Computed values

## C1 Hf1 Si1 Ti1 (#160)
DFT-r2SCAN results
volume: 14.3 Å³/atom

## H1 Te2 V1 (#160)
r2SCAN+rVV10 results
volume: 18.8 Å³/atom

## Au2 V1 Zr5 (#115)
DFT-HSE06 results
remark: not the ground state
volume: 20.1 Å³/atom

## Al1 Hf1 N6 Zr4 (#12), (001) plane strained biaxially by -0.5%
HISS results
volume: 12.6 Å³/atom

## CsTaH6 (R-3)
DFT-PBEsol results
volume: 26.9 Å³/atom

## Ca2 Ga6 La1 (#191)
DFT-PBEsol results
volume: 22.6 Å³/atom

## B1 Ga2 P3 (#156)
DFT-PBEsol results
volume: 17.1 Å³/atom

## C4H8N2O4 (#12), under 2 GPa
rVV10 results
volume: 8.6 Å³/atom
experiment: C4H8N2O4 (C2/m) at ambient pressure: volume = 9.35 Å³/atom (diffraction)